Calculated properties

r²SCAN+rVV10 gives rhombohedral bismuth triiodide a volume of 43 Å³ per atom. In experiments on BiI3 (R-3), the volume is 42.23 Å³/atom (diffraction).